1. 3R-zirconium dichloride (space group R3m, No. 160): GW (G0W0 from r2SCAN) computed direct band gap 2.07 eV, spectral weight of the quasiparticle peak at the VBM 0.74, Z_CBM 0.74, computed band gap with SOC 1.50 eV, computed smallest direct gap including spin–orbit coupling (SOC) 2.03 eV
2. ordered BeTe0.5S0.5 (space group I-42d, No. 122): HSE06 hybrid DFT computed direct band gap 2.99 eV
3. CuTiF6 (space group C2/c): HSE06 hybrid DFT computed direct band gap 4.69 eV
4. C11H13NO3 (space group P-1, No. 2): HSE06 hybrid DFT computed direct band gap 3.97 eV, computed band gap with SOC 3.97 eV
5. CaEu(CN2)Cl2 (space group Cm): HSE06 hybrid DFT computed direct band gap 3.41 eV
6. Rb2Zn(SeO4)2·6H2O (space group P21/c, No. 14): HSE06 hybrid DFT computed direct band gap 6.08 eV, computed band gap with SOC 6.04 eV
7. CdI (space group P-3m1, No. 164): r2SCAN+rVV10 computed direct band gap 2.17 eV, computed band gap with SOC 2.05 eV
8. HfTiO4 (space group Cmmm): GW (G0W0 from r2SCAN) computed direct band gap 4.06 eV, spectral weight of the quasiparticle peak at the VBM 0.74, Z_CBM 0.74, computed band gap with SOC 3.96 eV, computed smallest direct gap including spin–orbit coupling (SOC) 4.06 eV; vs expt.: HfTiO4 (orthorhombic, Pbcn): optical gap = 3.42 eV (film, annealed, indirect allowed transition, XPS Hf:Ti 0.38:0.62, optical absorption)
9. Ag2GeS3 (space group Cmc21, No. 36): PBE0 computed direct band gap 2.52 eV; vs expt.: smallest direct gap = 2.13 eV (powder, UV-vis diffuse reflectance)
10. Cu2SiSe3 (space group Imm2, No. 44): HSE06 hybrid DFT computed direct band gap 0.65 eV, computed band gap with SOC 0.62 eV, calculated density 5.16 g/cm3, energy relative to competing phases 13 meV/atom; vs expt.: Cu2SiSe3 (β, monoclinic, Cc): density = 5.237 g/cm³ (X-ray density)
11. Cd2V2O7 (space group C2/m): GW (G0W0 from r2SCAN) computed direct band gap 4.61 eV, spectral weight of the quasiparticle peak at the VBM 0.74, Z_CBM 0.74, computed band gap with SOC 4.35 eV, computed smallest direct gap including spin–orbit coupling (SOC) 4.60 eV
12. Al4CdO7 (space group C2/c, No. 15): HSE06 hybrid DFT computed direct band gap 4.92 eV, computed band gap with SOC 4.92 eV, calculated density 3.78 g/cm3, energy relative to competing phases -3 meV/atom
13. ZrMgNa2Se4 (space group P2/m, No. 10): HSE06 hybrid DFT computed direct band gap 1.47 eV, computed band gap with SOC 1.32 eV, computed smallest direct gap including spin–orbit coupling (SOC) 1.32 eV
14. RuCa2Na3O6 (space group C2/m, No. 12): HSE06 hybrid DFT computed direct band gap 3.09 eV
15. Cd3ZnS4 (space group Pmn21): HSE06 hybrid DFT computed direct band gap 2.44 eV
16. PuBe2KCl8 (space group R-3, No. 148): HSE06 hybrid DFT computed direct band gap 3.61 eV